Calculated properties

LDA run on Heusler LuNi2Sn (Fm-3m) finished: volume = 15 Å³ per atom; vs experimental value: volume 15.97 Å³/atom (diffraction)
rev-vdW-DF2 run on SrCu (P6_3/mmc, No. 194) finished: volume = 30 Å³ per atom
PBEsol+D3 run on CsZnCl3 (Pm-3m, No. 221) finished: volume = 24 Å³ per atom
MACE-MPA-0 (machine-learned potential) run on Cu (Fm-3m), -0.8% biaxial strain in the (001) plane finished: volume = 12 Å³ per atom; vs experimental value: unstrained Cu (Fm-3m): volume 11.79 Å³/atom (293 K, diffraction)
r2SCAN run on Pd2B (Pnnm) finished: volume = 13 Å³ per atom; vs experimental value: volume 12.47 Å³/atom (diffraction)
r²SCAN+U run on FeIn3O6 (Ia-3, No. 206) finished: volume = 12 Å³ per atom
optB88-vdW run on rocksalt TiC (Fm-3m, No. 225) finished: volume = 10 Å³ per atom; vs experimental value: volume 10.13 Å³/atom (diffraction)
LDA run on ScAuGe (F-43m, No. 216) finished: volume = 19 Å³ per atom; vs experimental value: ScAuGe (P63mc): volume 18.34 Å³/atom (diffraction)
optB88-vdW run on α-Ti (P63/mmc), at 2 GPa finished: volume = 17 Å³ per atom; vs experimental value: Ti (P63/mmc) at ambient pressure: volume 17.66 Å³/atom (diffraction)
r2SCAN run on Hf2Rh3Sn3 (P63/mcm) finished: volume = 19 Å³ per atom
PBEsol run on fluorite-type LaH2, at a pressure of 10 GPa finished: volume = 13 Å³ per atom; vs experimental value: LaH2 (Fm-3m) at ambient pressure: volume 15.17 Å³/atom (diffraction)
r²SCAN+rVV10 run on WO3 (Cmcm) finished: volume = 14 Å³ per atom; vs experimental value: WO3 (P21/c): volume 13.22 Å³/atom (diffraction)
PBE run on PdAu3 (Fm-3m, No. 225) finished: volume = 17 Å³ per atom
PBE run on Ta3CN2 (Amm2, No. 38) finished: volume = 12 Å³ per atom
r2SCAN run on ordered Cs0.5Na0.5H (P3_121, No. 152) finished: volume = 26 Å³ per atom
r²SCAN+rVV10 run on LaBiO3 (Pnma, No. 62) finished: volume = 16 Å³ per atom